First-principles data

Formula, Symmetry, Case, Method, Remark, Result, experiment
U₂ClF₆, C2/m, -, hybrid DFT (HSE06), -, computed Eg 0.20 eV, -
post-aragonite BaCO₃, -, -, DFT (r2SCAN), -, B/G 2.89; longitudinal wave velocity 4.47 km/s; shear sound velocity 2.17 km/s; vm 2.44 km/s; characteristic Debye temperature Θ 307 K; minimum phonon thermal conductivity 0.87 W/m·K, -
TiMo₂S₄, C2/m, -, DFT (r2SCAN), -, atomic volume 16.8 Å³/atom, -
Sr2Pd3ZnSb4, P-4m2, -, DFT (r2SCAN), -, "intraband plasma frequency 3.60 eV; vF,rms 6.18 ×10⁵ m/s; ρ0 × λ 24.5 ×10⁻¹⁶ Ω m²; minimum unscreened plasma frequency 2.45 eV; Drude plasma energy (maximum over directions) 4.06 eV; ρ0λ along the best axis 19.7 ×10⁻¹⁶ Ω m²", -
orthorhombic perovskite BaTiO₃, -, -, DFT (r2SCAN), has imaginary modes; without LO-TO splitting, ω_max(Γ) 545 1/cm, highest zone-centre phonon = 532 cm⁻¹ (Raman scattering)
Ca(O₂)Cl₂, C2/m, -, hybrid DFT (HSE06), -, computed direct gap Eg^dir 5.09 eV, -
angelellite (Fe₄O₃(AsO₄)₂), -, "(001) surface, outermost layer O, subsurface Fe and, on the other side, outermost layer O, subsurface FeO", r2SCAN+U, -, averaged surface energy E_surf 0.85 J/m²; E − E_VBM of occupied surface states 0.47 eV; offset of the empty surface band minimum below the bulk CBM 0.42 eV; mean direction-averaged surface stress (tensile positive) 0.8 N/m, -
Cu₁₁Sb₃, Amm2, -, DFT (r2SCAN), -, Cu 3d orbital occupancy per atom 9.8; centroid of the occupied Cu 3d PDOS (EF = 0) -3.33 eV; Sb 5s orbital occupancy per atom 1.7; centroid of the occupied Sb 5s PDOS (EF = 0) -10.20 eV; Sb 5p orbital occupancy per atom 4.0; centroid of the occupied Sb 5p PDOS (EF = 0) -4.54 eV, -
Hf₈W, I4/mmm, -, DFT (PBEsol), -, crystal density 14.37 g/cm³; mean nearest-neighbor separation 2.903 angstrom; lattice parameter a 10.56 angstrom; c lattice constant 3.342 angstrom; average distance from the Hf site to its first coordination shell 3.146 angstrom, -
Ba2CrO4, P21/c, -, r2SCAN+U, -, B/G 2.25; longitudinal wave velocity 4.40 km/s; shear sound velocity 2.32 km/s; vm 2.60 km/s; characteristic Debye temperature Θ 300 K; minimum phonon thermal conductivity 0.76 W/m·K, -
PbFCl-type PrOCl, -, hole-type charge carriers, r2SCAN with spin–orbit coupling, -, peak thermoelectric power factor per relaxation time at 300 K 36 ×10¹⁰ W/(m K² s); peak thermoelectric power factor per relaxation time at 600 K 49 ×10¹⁰ W/(m K² s); peak thermoelectric power factor per relaxation time at 900 K 54 ×10¹⁰ W/(m K² s), -
MgZn2O3, I4/mmm, -1.6% biaxial strain in the (001) plane, mBJ, -, computed min. direct gap 4.963 eV, "MgZn2O3 (alloy, P63mc): band gap = 3.99 eV (film, optical transmission)"
CsRbCdSiSe₄, Pca2₁, -, r2SCAN+rVV10, -, atomic volume 31.4 Å³/atom, -
Fe₃B₇O₁₃Cl, R3c, at 600 K, r2SCAN+U, -, 50% thermal conductivity accumulation frequency at 100 nm grain size 83 1/cm; 90% thermal conductivity accumulation frequency at 100 nm grain size 450 1/cm, -
Sc₄PtSnO, Cmcm, -, DFT (r2SCAN), -, "Re εr at 633 nm wavelength 5.5; optical dielectric constant (imaginary part, 633 nm) 19", -
Sr₂ZrSnO₆, P2₁/c, -, DFT (r2SCAN), -, pressure dependence ∂νi/∂P of the highest-frequency vibration 6.2 cm-1/GPa; mode Grüneisen parameter γ of the highest optical phonon 1.30; minimum of −∂ln ωi/∂ln V over modes with ωi ≥ 50 cm-1 0.4; bulk modulus B 163 GPa, -
Ba3Ag2Au4, C2/m, -, DFT (r2SCAN), "metallic, and in good metals electrons carry most of the heat", B/G 2.58; longitudinal wave velocity 2.79 km/s; shear sound velocity 1.41 km/s; vm 1.58 km/s; characteristic Debye temperature Θ 154 K; minimum phonon thermal conductivity 0.33 W/m·K, -
amorphous La₀.₆Zn₀.₄O₁.₃/GaN insulator-semiconductor interface, -, -, r2SCAN with hybrid band edges, a learned potential made the glass, valence band offset (GaN relative to La₀.₆Zn₀.₄O₁.₃) 0.605 eV, -
HgCd2Sn2Te5, Imm2, -, PET-OMAD-S (machine-learned potential), -, atomic volume 28.4 Å³/atom, -
Sc₂Cl₂I₃Br, P1, -, r2SCAN+D3(BJ), -, formation energy per atom -2.04 eV/atom, -
V₃Mn₄Ge, R3̄m, -, DFT (PBEsol), -, atomic volume 11.5 Å³/atom, -
RbSr₂TaO₅, Immm, -, DFT (PBEsol), -, "lowest optical phonon frequency at Γ (imaginary shown as negative) 71.02 1/cm; relative permittivity εr (electronic contribution, averaged over directions) 3.999; isotropically averaged refractive index n(λ → ∞) 2.000", -
BaTa2O6, P-31m, self-trapped hole, DFT (r2SCAN), -, trapping energy 0.75 eV; level energy relative to the VBM (E − E_VBM) 2.46 eV; strain energy of the distorted lattice 1.71 eV, -
UFe₈Al₄, I4/mmm, -, DFT (r2SCAN), -, Fermi-level density of states g(EF) in the presence of SOC 0.65 per eV per atom, -
CuBe₂GaSe₄, I4̄2m, -, Boltzmann equation in the hybrid HSE06, -, "ratio of coherences' conductivity κC to total lattice thermal conductivity at 300 K (Boltzmann equation, HSE06) 0.60 %; κL,max/κL,min at 300 K (HSE06, BTE) 1.17; smallest principal value of the HSE06 BTE lattice thermal conductivity tensor at 300 K 14.78 W/m·K; HSE06 average phonon linewidth-to-frequency ratio at 300 K 0.9 %; direction-averaged lattice thermal conductivity κ_lat at 300 K from the HSE06 phonon BTE 16.46 W/m·K", -
tetragonal Lu₂Ge₂O₇, -, (201) surface, DFT (r2SCAN), -, surface energy 1.63 J/m², -
CsNaPtBi2, Cmcm, -, r2SCAN+rVV10, -, minimum Pt–Bi interatomic distance 2.75 angstrom; minimum Na–Pt interatomic distance 2.93 angstrom; minimum Cs–Na interatomic distance 3.79 angstrom, -
HP3-SiS₂, -, hole-type charge carriers, HSE06 with spin–orbit coupling, -, thermoelectric power (TEP) at 600 K with doping of 1e+18 per cubic centimetre 754 uV/K; thermoelectric power (TEP) at 600 K with doping of 1e+19 per cubic centimetre 556 uV/K; thermoelectric power (TEP) at 600 K with doping of 1e+20 per cubic centimetre 360 uV/K; thermoelectric power (TEP) at 600 K with doping of 1e+21 per cubic centimetre 183 uV/K, -
Ti₂Rh₉Pd, P4/mmm, -, DFT (r2SCAN), -, small-sphere absorption in water over the 400–700 nm range 7.9 μm²/μm³; small-sphere absorption in water over the 700–1350 nm range 2.5 μm²/μm³, -
ZrO₂ (111) (Fm3̄m) covered by MgS (100) (Fm3̄m), -, -, r2SCAN+rVV10, -, ideal work of separation 0.59 J/m²; minimum interfacial distance 2.03 angstrom; interface dipole barrier -0.09 eV, -
P-3m1 MgBe2N2(0001) on I-42d CuGaSe2(103), -, -, r2SCAN+rVV10 with HSE06 band edges, -, valence band offset (MgBe₂N₂ relative to CuGaSe₂) 0.146 eV; conduction band offset (MgBe₂N₂ relative to CuGaSe₂) 4.21 eV, -
GeSiO4, P-421m, +1.6% biaxial strain in the (100) plane, DFT (PBEsol), -, atomic volume 8.8 Å³/atom, -